Formula & Symmetry & Functional & Result & experiment \\
\hline
CsVO$_5$Se & P2$_1$ & r2SCAN & refractive indices for light polarised (along b) 1.743; refractive indices for light polarised (at θ = 80° from z and φ = 180° from x) 1.746; refractive indices for light polarised (at θ = 10° from z and φ = 0° from x) 1.804 & - \\
SrB$_4$S$_7$ & Pmn2$_1$ & r2SCAN & refractive indices for light polarised (along a) 2.432; refractive indices for light polarised (along b) 2.417; refractive indices for light polarised (along c) 2.453 & - \\
Bi$_6$Ca$_4$O$_{13}$ & Amm2 & r2SCAN & refractive indices for light polarised (along a) 2.370; refractive indices for light polarised (along b) 2.160; refractive indices for light polarised (along c) 2.163 & - \\
MoMg$_3$O$_6$ & R3 & r2SCAN & refractive indices for light polarised (across c) 2.070; refractive indices for light polarised (along c) 2.046 & - \\
sodium cyanate & R3m & r2SCAN & refractive indices for light polarised (across c) 1.377; refractive indices for light polarised (along c) 1.621 & refractive index 1.389 (F5_1 type, at 589 nm, in the basal plane), refractive index 1.627 (F5_1 type, at 589 nm, along c) \\
AlNb$_3$As$_6$O$_{24}$ & R3 & r2SCAN & refractive indices for light polarised (across c) 1.849; refractive indices for light polarised (along c) 1.823 & - \\
Pb2ZrTiO6 & P4mm & r2SCAN & refractive indices for light polarised (across c) 2.425; refractive indices for light polarised (along c) 2.358 & PbZr0.5Ti0.5O3 (alloy, P4mm): refractive index 2.54 (film, ellipsometry at 633 nm) \\
carborundum & P3m1 & r2SCAN & refractive indices for light polarised (across c) 2.554; refractive indices for light polarised (along c) 2.590 & SiC (hexagonal, P63mc): refractive index 2.648 (at 589 nm, in the basal plane, 300 K); SiC (moissanite, P63mc): refractive index 2.654 (single crystal, at 755 nm, along c) \\
Hf$_3$CeO$_8$ & P1 & r2SCAN & refractive indices for light polarised (at θ = 75° from z and φ = −115° from x) 2.291; refractive indices for light polarised (at θ = 18° from z and φ = 98° from x) 2.308; refractive indices for light polarised (at θ = 80° from z and φ = −23° from x) 2.344 & - \\
tetragonal BeHgTe2 & I-42d, #122 & r2SCAN & refractive indices for light polarised (across c) 3.130; refractive indices for light polarised (along c) 2.964 & - \\
thallous nitrite & P3$_1$21 & r2SCAN & refractive indices for light polarised (across c) 2.016; refractive indices for light polarised (along c) 2.047 & - \\
Te$_2$SO$_4$F$_6$ & P2$_1$2$_1$2$_1$ & r2SCAN & refractive indices for light polarised (along a) 1.576; refractive indices for light polarised (along b) 1.651; refractive indices for light polarised (along c) 1.671 & - \\
TeSe$_2$O$_6$ & R3 & r2SCAN and r2SCAN+rVV10 & refractive indices for light polarised (across c) 2.332; refractive indices for light polarised (along c) 1.971 & - \\
yttrium triformate & R3m & r2SCAN & refractive indices for light polarised (across c) 1.724; refractive indices for light polarised (along c) 1.712 & - \\
AgAlGeSe4 & I-4 & r2SCAN & refractive indices for light polarised (across c) 2.673; refractive indices for light polarised (along c) 2.654 & - \\
Ag2BeSnSe4 & I-4 & r2SCAN and r2SCAN+rVV10 & refractive indices for light polarised (across c) 2.877; refractive indices for light polarised (along c) 2.879 & - \\